Q: What does LAK give for trigonal Ga3AsSb2 [P3m1, #156]?
A: The electronic density of states near the Fermi level (within about 0.4 eV) is 0.024 states/eV per atom.

Q: What does DFT (PBEsol) give for cubic tantalum monocarbide (remark: doubtful)?
A: The electronic density of states near the Fermi level (within about 0.4 eV) is 0.301 states/eV per atom.

Task: estimate the GFN1-xTB (tight binding) result for Mo3ReS8 [Pmm2] (remark: doubtful: it relaxed to a cell whose proportions differ from the given one's by over 8%).
Answer: electronic density of states near the Fermi level (within about 0.4 eV) 0.275 states/eV per atom, shear modulus (VRH average) 19.65 GPa, E_Hill 52.34 GPa and Poisson's ratio (Hill) 0.332

Task: estimate the DFT-LDA result for Zn2SeO [P-4m2] (remark: doubtful).
Answer: electronic density of states near the Fermi level (within about 0.4 eV) 0.038 states/eV per atom

Task: estimate the DFT-LDA result for L10 AgPd [P4/mmm, #123].
Answer: electronic density of states near the Fermi level (within about 0.4 eV) 0.516 states/eV per atom and mixing enthalpy (reference states: Ag and Pd, both in space group Fm-3m) -26.24 meV/atom

Q: What does AM05 give for trigonal In3P2As [P-3m1, #164]?
A: The electronic density of states near the Fermi level (within about 0.4 eV) is 0.441 states/eV per atom.

Q: What does DFT-LDA give for cubic TaMo3 [Fm-3m, #225]?
A: The electronic density of states near the Fermi level (within about 0.4 eV) is 0.496 states/eV per atom and the mixing enthalpy (reference states: Mo and Ta, both in space group Im-3m) is -118.6 meV/atom.

Task: estimate the RPBE result for rock-salt hafnium mononitride.
Answer: electronic density of states near the Fermi level (within about 0.4 eV) 0.291 states/eV per atom

Task: estimate the DFT (PBEsol) result for cubic HfTi3C4 [Pm-3m, #221].
Answer: electronic density of states near the Fermi level (within about 0.4 eV) 0.162 states/eV per atom, shear modulus (VRH average) 189.3 GPa, E_Hill 456.8 GPa, Γ-point frequency of the computational cell's topmost phonon branch 682.9 1/cm, energy of mixing ΔE_mix (reference states: TiC and HfC, both in space group Fm-3m) 54.57 meV/atom and Poisson's ratio (Hill) 0.206

Task: estimate the DFT (PBE) result for fcc ruthenium metal.
Answer: electronic density of states near the Fermi level (within about 0.4 eV) 1.080 states/eV per atom

Q: What does DFT (PBEsol) give for rock-salt YS [Fm-3m]?
A: The electronic density of states near the Fermi level (within about 0.4 eV) is 0.419 states/eV per atom, the shear modulus (VRH average) is 47.32 GPa, the E_Hill is 123.3 GPa, the elastic modulus C11 is 265.0 GPa, the elastic modulus C12 is 23.95 GPa and the elastic modulus C44 is 22.29 GPa.
As measured, it has a shear modulus of 48.9 GPa (from the elastic constants, on a single crystal), a Young's modulus of 125.5 GPa (single crystal, isotropic average of ultrasonic single-crystal elastic constants), a C11 of 250 GPa, a C12 of 20 GPa and a C44 of 30 GPa.

Task: estimate the DFT (PBE) result for cubic Au2Bi [Fd-3m, #227].
Answer: electronic density of states near the Fermi level (within about 0.4 eV) 0.258 states/eV per atom